DFT results

crystal	space group	system	measured	method	result
B2 MgAg	Pm-3m	-	volume = 18.00 Å³/atom (diffraction)	r2SCAN	V/N 18.0 Å³ per atom
monoclinic LiCdInSe3	Cm	-	-	G₀W₀@r2SCAN (with r2SCAN's spin-orbit coupling added)	smallest direct bandgap in single-shot GW (G₀W₀) with spin–orbit effects 2.38 eV; theoretical direct QP gap minus fundamental QP gap (G_0W_0, SOC included) 0.00 eV
wurtzite AlP	P6_3mc	(10-10) surface, film thickness 6.7 Å	-	PBE	mean NN distance 2.315 Å; separation of the film's two opposite outermost atomic planes 4.898 Å; shortest interatomic distance d_min 2.273 Å
rhombohedral NaTi2S4	R-3m	-	-	r2SCAN	maximum local magnetic moment 0.39 Bohr magnetons; μ_0M_s 0.09 T; spin polarization ratio at the Fermi energy (absolute value) 89 %; energy by which FM order is favored over the best competing order 0.0 meV per magnetic atom